DFT results

When strontium carbonate (SrCO3) (P2_1/m) is calculated with DFT-r2SCAN, the K/G is 2.18, the longitudinal sound velocity is 5.24 km s⁻¹, the S-wave velocity VS is 2.79 km s⁻¹, the mean sound velocity vm is 3.12 km s⁻¹, the Debye characteristic temperature is 392 K and the minimal lattice thermal conductivity (k_min) is 1.1 W/m-K. As measured, SrCO3 (Pnma) has a longitudinal speed of sound of 5.3 km/s (isotropic average from Brillouin elastic constants) and a transverse speed of sound of 2.8 km/s (isotropic average from Brillouin elastic constants).

We ran DFT-r2SCAN on Ba1 P1 Pd1 (P2_13) (remark: metallic, and in good metals electrons carry most of the heat) and found that its K/G is 2.77, its longitudinal sound velocity is 4.12 km s⁻¹, its S-wave velocity VS is 2.03 km s⁻¹, its mean sound velocity vm is 2.28 km s⁻¹, its Debye characteristic temperature is 236 K and its minimal lattice thermal conductivity (k_min) is 0.55 W/m-K.

When AgCoAsO4 (I-4) is calculated with r2SCAN+U, the K/G is 5.47, the longitudinal sound velocity is 4.17 km s⁻¹, the S-wave velocity VS is 1.60 km s⁻¹, the mean sound velocity vm is 1.81 km s⁻¹, the Debye characteristic temperature is 217 K and the minimal lattice thermal conductivity (k_min) is 0.66 W/m-K.

We ran DFT-r2SCAN on barium tungstate (BaWO4) (P2_1/m) and found that its K/G is 1.50, its longitudinal sound velocity is 3.93 km s⁻¹, its S-wave velocity VS is 2.34 km s⁻¹, its mean sound velocity vm is 2.59 km s⁻¹, its Debye characteristic temperature is 312 K and its minimal lattice thermal conductivity (k_min) is 0.79 W/m-K.

When Sr2Y4Sb3N2 (I4/mmm) is calculated with r2SCAN+rVV10 (remark: metallic, and in good metals electrons carry most of the heat), the K/G is 1.56, the longitudinal sound velocity is 4.87 km s⁻¹, the S-wave velocity VS is 2.86 km s⁻¹, the mean sound velocity vm is 3.17 km s⁻¹, the Debye characteristic temperature is 319 K and the minimal lattice thermal conductivity (k_min) is 0.67 W/m-K.

When Al1 Si1 Sr2 (Amm2) is calculated with DFT-r2SCAN (remark: metallic, and in good metals electrons carry most of the heat), the K/G is 1.32, the longitudinal sound velocity is 4.96 km s⁻¹, the S-wave velocity VS is 3.05 km s⁻¹, the mean sound velocity vm is 3.36 km s⁻¹, the Debye characteristic temperature is 320 K and the minimal lattice thermal conductivity (k_min) is 0.63 W/m-K.

We ran DFT-r2SCAN on Al1 Co1 Ir1 V1 (F-43m) and found that its K/G is 2.17, its longitudinal sound velocity is 5.89 km s⁻¹, its S-wave velocity VS is 3.14 km s⁻¹, its mean sound velocity vm is 3.51 km s⁻¹, its Debye characteristic temperature is 445 K and its minimal lattice thermal conductivity (k_min) is 1.2 W/m-K.

When B2 Co3 Nb1 (P6/mmm) is calculated with DFT-r2SCAN (remark: metallic, and in good metals electrons carry most of the heat), the K/G is 1.66, the longitudinal sound velocity is 7.97 km s⁻¹, the S-wave velocity VS is 4.61 km s⁻¹, the mean sound velocity vm is 5.12 km s⁻¹, the Debye characteristic temperature is 714 K and the minimal lattice thermal conductivity (k_min) is 2.1 W/m-K.

We ran DFT-r2SCAN on Au1 Pd4 Te1 (Cmmm) (remark: metallic, and in good metals electrons carry most of the heat) and found that its K/G is 7.48, its longitudinal sound velocity is 3.76 km s⁻¹, its S-wave velocity VS is 1.27 km s⁻¹, its mean sound velocity vm is 1.44 km s⁻¹, its Debye characteristic temperature is 168 K and its minimal lattice thermal conductivity (k_min) is 0.54 W/m-K.

When Y2MgNiO6 (R-3) is calculated with r2SCAN+U, the K/G is 2.21, the longitudinal sound velocity is 6.85 km s⁻¹, the S-wave velocity VS is 3.64 km s⁻¹, the mean sound velocity vm is 4.07 km s⁻¹, the Debye characteristic temperature is 551 K and the minimal lattice thermal conductivity (k_min) is 1.6 W/m-K.

We ran DFT-r2SCAN on Cu1 Nb3 Pd2 (P4/mmm) (remark: metallic, and in good metals electrons carry most of the heat) and found that its K/G is 2.80, its longitudinal sound velocity is 5.42 km s⁻¹, its S-wave velocity VS is 2.66 km s⁻¹, its mean sound velocity vm is 2.99 km s⁻¹, its Debye characteristic temperature is 356 K and its minimal lattice thermal conductivity (k_min) is 0.96 W/m-K.

When CaAl2SiO6 (P1) is calculated with DFT-r2SCAN, the K/G is 1.73, the longitudinal sound velocity is 8.67 km s⁻¹, the S-wave velocity VS is 4.96 km s⁻¹, the mean sound velocity vm is 5.51 km s⁻¹, the Debye characteristic temperature is 748 K and the minimal lattice thermal conductivity (k_min) is 2.2 W/m-K. When CaAl2SiO6 (alloy, C2/c) is measured, the Debye temperature is 820 K (calorimetric, T^3 law applied to the lowest-temperature adiabatic heat capacities).

When Ni3 Si1 Zn2 (Cmmm) is calculated with DFT-r2SCAN (remark: metallic, and in good metals electrons carry most of the heat), the K/G is 3.79, the longitudinal sound velocity is 5.39 km s⁻¹, the S-wave velocity VS is 2.38 km s⁻¹, the mean sound velocity vm is 2.69 km s⁻¹, the Debye characteristic temperature is 356 K and the minimal lattice thermal conductivity (k_min) is 1.1 W/m-K.

We ran DFT-r2SCAN on Al1 Mo1 Sc1 (Imma) (remark: metallic, and in good metals electrons carry most of the heat) and found that its K/G is 1.89, its longitudinal sound velocity is 6.58 km s⁻¹, its S-wave velocity VS is 3.67 km s⁻¹, its mean sound velocity vm is 4.09 km s⁻¹, its Debye characteristic temperature is 464 K and its minimal lattice thermal conductivity (k_min) is 1.1 W/m-K.

When NaYCr2O8 (I-4m2) is calculated with DFT-r2SCAN, the K/G is 2.55, the longitudinal sound velocity is 6.04 km s⁻¹, the S-wave velocity VS is 3.06 km s⁻¹, the mean sound velocity vm is 3.43 km s⁻¹, the Debye characteristic temperature is 433 K and the minimal lattice thermal conductivity (k_min) is 1.2 W/m-K.

When Ge1 In1 O6 W1 (P4_2nm) is calculated with r2SCAN+U, the K/G is 2.11, the longitudinal sound velocity is 7.03 km s⁻¹, the S-wave velocity VS is 3.78 km s⁻¹, the mean sound velocity vm is 4.23 km s⁻¹, the Debye characteristic temperature is 565 K and the minimal lattice thermal conductivity (k_min) is 1.6 W/m-K.

When ordered Mg0.5Cd0.5O (Pmmn) is calculated with DFT-r2SCAN, the K/G is 2.00, the longitudinal sound velocity is 6.43 km s⁻¹, the S-wave velocity VS is 3.52 km s⁻¹, the mean sound velocity vm is 3.93 km s⁻¹, the Debye characteristic temperature is 522 K and the minimal lattice thermal conductivity (k_min) is 1.5 W/m-K.

When Rh4Ge3Si (Pm) is calculated with DFT-r2SCAN (remark: metallic, and in good metals electrons carry most of the heat), the K/G is 2.53, the longitudinal sound velocity is 5.40 km s⁻¹, the S-wave velocity VS is 2.75 km s⁻¹, the mean sound velocity vm is 3.08 km s⁻¹, the Debye characteristic temperature is 374 K and the minimal lattice thermal conductivity (k_min) is 1.0 W/m-K.

We ran DFT-r2SCAN on rubidium chromate (Rb2CrO4) (Pnma) and found that its K/G is 1.99, its longitudinal sound velocity is 3.57 km s⁻¹, its S-wave velocity VS is 1.96 km s⁻¹, its mean sound velocity vm is 2.18 km s⁻¹, its Debye characteristic temperature is 246 K and its minimal lattice thermal conductivity (k_min) is 0.60 W/m-K.

We ran DFT-r2SCAN on AgSe (C2/c) (remark: metallic, and in good metals electrons carry most of the heat) and found that its K/G is 3.22, its longitudinal sound velocity is 2.92 km s⁻¹, its S-wave velocity VS is 1.37 km s⁻¹, its mean sound velocity vm is 1.54 km s⁻¹, its Debye characteristic temperature is 163 K and its minimal lattice thermal conductivity (k_min) is 0.39 W/m-K.

We ran DFT-r2SCAN on ZnSiTeO6 (P-31c) and found that its K/G is 2.14, its longitudinal sound velocity is 6.84 km s⁻¹, its S-wave velocity VS is 3.67 km s⁻¹, its mean sound velocity vm is 4.10 km s⁻¹, its Debye characteristic temperature is 562 K and its minimal lattice thermal conductivity (k_min) is 1.7 W/m-K.

We ran DFT-r2SCAN on Ag1 La2 Mg4 Ni1 (Amm2) (remark: metallic, and in good metals electrons carry most of the heat) and found that its K/G is 1.98, its longitudinal sound velocity is 4.20 km s⁻¹, its S-wave velocity VS is 2.31 km s⁻¹, its mean sound velocity vm is 2.57 km s⁻¹, its Debye characteristic temperature is 266 K and its minimal lattice thermal conductivity (k_min) is 0.59 W/m-K.

When Al3 Ba1 Ca2 Ga2 (P6_3/mmc) is calculated with DFT-r2SCAN (remark: metallic, and in good metals electrons carry most of the heat), the K/G is 1.37, the longitudinal sound velocity is 5.07 km s⁻¹, the S-wave velocity VS is 3.08 km s⁻¹, the mean sound velocity vm is 3.40 km s⁻¹, the Debye characteristic temperature is 350 K and the minimal lattice thermal conductivity (k_min) is 0.75 W/m-K.

We ran r2SCAN+rVV10 on In3 Sc1 Se6 Y2 (C2/m) and found that its K/G is 1.70, its longitudinal sound velocity is 3.84 km s⁻¹, its S-wave velocity VS is 2.21 km s⁻¹, its mean sound velocity vm is 2.45 km s⁻¹, its Debye characteristic temperature is 243 K and its minimal lattice thermal conductivity (k_min) is 0.51 W/m-K.